Computed values

compound	space group	case	functional	cell volume per atom [Å^3/atom]	expt.
manganese hexafluorozirconate (MnZrF6)	P4_2/m	-	r2SCAN+U	12	-
stannite-type CZGeSe	-	-	HSEsol	21	volume 21.73 Å³/atom (diffraction)
C54 TiSi2	Fddd	+1% biaxial strain in the (001) plane	PBEsol	14	unstrained TiSi2 (Fddd): volume 14.14 Å³/atom (diffraction)
Y3Se4	Pm-3m	-	r2SCAN+rVV10	26	-
cubic aluminium antimonide	-	(110)-plane biaxial strain: -3%	PBE+D3	29	unstrained AlSb (F-43m): volume 28.86 Å³/atom (diffraction)
Bi2CdHfO6	R3	-	r2SCAN	15	-
LiPN2	I-42d	+2% uniaxial strain along [100]	MACE-MPA-0 (machine-learned potential)	10	unstrained LiPN2 (I-42d): volume 9.31 Å³/atom (diffraction)
TaVNi	Cmcm	-	r2SCAN	14	-
B2 ScMg	-	-	PET-MAD-S 1.6 (machine-learned potential)	23	-
Sr2PdO3	Immm	-	CHGNet 0.3.0 (machine-learned potential)	16	volume 15.10 Å³/atom (diffraction)
AgSb5S8	P-1	-	r2SCAN+rVV10	25	-
anti-La2O3-type Mg3Sb2	-	at a pressure of 1 GPa	LDA	24	Mg3Sb2 (P-3m1) at ambient pressure: volume 26.18 Å³/atom (diffraction)
ZnAlInSe4	I-4	-	PBEsol	25	-
CrSiO3	Pmma	-	r2SCAN+U	12	-
tungsten triselenide (WSe3)	P4/nmm	-	PET-MAD-S 1.6 (machine-learned potential)	32	-
trifluorophosphine oxide (POF3)	P-3m1	-	PBE	19	-